Calculated properties

Within r²SCAN with HSE06 band edges, sulfur-site nitrogen in monoclinic Ca₅S₆Sr (C2/m) (site 8j at 0.24 0.33 0.75) is found to have a zero-phonon line for electron capture in charge state 0 of 1.99 eV, a reorganisation energy λ for electron capture by a centre of charge 0 of 0.78 eV, a ⟨ħω⟩ (e⁻ capture, initial q = 0) of 27 meV, a S (Huang–Rhys, lower bound) for e⁻ capture at q = 0 of 29.4, a classical nonradiative multiphonon (NMP) barrier for electron capture in charge state 0 of 0.46 eV and an E_em (radiative e⁻ capture, initial charge 0) of 1.20 eV.
hexagonal H₃MnRb (P6₃/mmc) was studied in r2SCAN, where its 4p orbital population per Rb atom (occupied states) equals 6.0, its mean energy of the filled rubidium 4p states measured from the valence band edge equals -11.66 eV, its 3d orbital population per Mn atom (occupied states) equals 5.4, its mean energy of the filled manganese 3d states measured from the valence band edge equals -2.70 eV, its 1s orbital population per H atom (occupied states) equals 1.5 and its mean energy of the filled hydrogen 1s states measured from the valence band edge equals -3.56 eV.
amorphous Si68Ca25Zr7 oxynitride with 5% N was studied in r²SCAN+rVV10 (remark: a learned potential made the glass), where its mass density (ρ) equals 2.77 g/cm3.
normal spinel magnesium aluminate (-4.5% uniaxial strain along [111]) was studied in r2SCAN, where its computed bandgap equals 6.13 eV.
monoclinic As₂BK₂Rb (C2/c) was studied in r²SCAN+rVV10, where its computed bandgap equals 1.79 eV.
tetragonal Ge₃HfLa₂Pt₄ (P4̄m2) was studied in r2SCAN, where its lanthanum electric field gradient (V_zz) equals 6.74 ×10²¹ V/m², its asymmetry parameter of the electric field gradient at La equals 0.22, its La quadrupolar coupling magnitude equals 33.6 MHz, its maximum lanthanum nuclear quadrupole resonance (NQR) frequency equals 7.16 MHz and its asymmetry parameter of the electric field gradient at Hf equals 0.00.
Within r²SCAN+rVV10 shifted to the HSE06 gap, tetragonal CsO₄OsTl (I4̄) is found to have a computed absorption edge offset above E_g of 0.01 eV, an energy at which direct absorption first reaches 10 per micrometre of 3.23 eV, a 589 nm absorption coefficient due to k-conserving transitions of 0.00 per μm and a photovoltaic efficiency limit of a 0.5 μm film from direct optical transitions of 9.6 %.
orthorhombic Al₅CuMn₂ (Amm2) was studied in PBEsol, where its formation energy per atom equals -0.17 eV atom⁻¹.
Within r²SCAN+rVV10, C12H20Ca2CuN6O22 (P-1) is found to have a hole mass m_h at 20° off the b-axis of 20 m_e.
Within PBEsol, cubic Cu₄HfIr (F4̄3m) is found to have a softest optical mode frequency at q = 0 (negative if unstable) of 109.0 cm-1, a dimensionless electron–phonon coupling λ_el-ph of 0.343 and an electron MFP at room temperature of 3.957 nm.
Sc2ZrSe (Cmcm) was studied in r2SCAN, where its color coordinate L* equals 75, its CIELAB red-green coordinate a* equals -1, its b* (CIELAB color) equals 2 and its chroma in the CIE L*a*b* colour space equals 2.
Within r2SCAN, rhombohedral KMg₄Sb₃ (R3̄m) (+2% biaxial strain in the (0001) plane) is found to have a softest optical mode frequency at q = 0 (negative if unstable) of 49.68 cm-1.
In4GaAs3P2 (Imm2) was studied in MACE-MPA-0 (machine-learned potential), where its isotropic shear modulus μ (Hill approximation) equals 30.37 GPa, its E_Hill equals 79.73 GPa, its Voigt-Reuss-Hill Poisson ratio ν_VRH equals 0.313, its v_L (polycrystal) equals 4.218 km/s, its aggregate shear-wave velocity V_S equals 2.201 km/s and its Debye temperature Θ_D from the average sound velocity equals 263.2 K.
Within r2SCAN, Mg14GaSb (P-6m2) is found to have an intraband plasma frequency of 4.52 eV, a r.m.s. Fermi speed of 7.33 ×10⁵ m/s, a ρ·λ of 18.6 ×10⁻¹⁶ Ω m², a minimum unscreened plasma frequency of 4.34 eV, an ω_p,max of 4.86 eV and a product of bulk resistivity and mean free path (ρ_0λ) along the optimal axis of 16.9 ×10⁻¹⁶ Ω m².
orthorhombic S₄ScTa₂ (Imm2) was studied in r2SCAN, where its crystal binding energy relative to isolated atoms equals 6.01 eV atom⁻¹, its calculated density equals 6.91 g/cm3 and its formation enthalpy with spin-orbit coupling equals -1.472 eV atom⁻¹.
Within r2SCAN, hexagonal AgAsLa (P6₃/mmc) is found to have a real part of the dielectric function at 633 nm of 9.8 and an imaginary part of the dielectric function at 633 nm of 11.
rhombohedral MoO₆Sc₃ (R3̄) (at 300 K) was studied in r²SCAN+U, where its frequency ω at which the normalized cumulative κ_L of 100 nm grains reaches 50% equals 107 cm-1 and its frequency ω at which the normalized cumulative κ_L of 100 nm grains reaches 90% equals 260 cm-1.
tetragonal B₂La₂Rh₅Zn (P4/mbm) was studied in r2SCAN, where its average Bader volume of La equals 17.6 Å^3, its average Bader volume of Rh equals 17.2 Å^3, its average Bader volume of Zn equals 14.5 Å^3 and its average Bader volume of B equals 8.1 Å^3.
Within r2SCAN, Zr4Co2In5 (P2/m) is found to have a bulk modulus of 100 GPa.
tetragonal Ag₄GaLa₂Zn₃ (P4̄m2) was studied in r2SCAN, where its unscreened intraband plasma energy equals 3.94 eV, its minimum unscreened ħω_p over polarizations equals 2.97 eV, its lowest-energy plasmon equals 11.28 eV, its −ε_1/ε_2 at 633 nm equals 0.89, its solar absorptivity of the opaque material equals 29 % and its daylight transmittance of a 10 nm film equals 33 %.
Within r2SCAN, tetragonal Ru₂Si₂Tb (I4/mmm) is found to have a bulk modulus of 161 GPa.
Within r2SCAN, tetragonal Au₃Ge₄SnSr₂ (P4̄m2) is found to have a Fermi-level DOS including spin-orbit effects of 0.29 per eV per atom.
Within r2SCAN, MgZrPd2Sb2 (I-42d) is found to have a minimum zirconium–palladium bond distance d_min of 2.72 angstrom, a minimum palladium–antimony bond distance d_min of 2.74 angstrom and a minimum magnesium–palladium bond distance d_min of 2.77 angstrom.
Within MACE-MPA-0 (machine-learned potential), triclinic As₂Cu₃O₈ (P1̄) (remark: not the ground state) is found to have an atomic volume of 13.2 Å^3/atom. As measured, As2Cu3O8 (P21/c) has a volume of 11.89 Å³/atom (diffraction).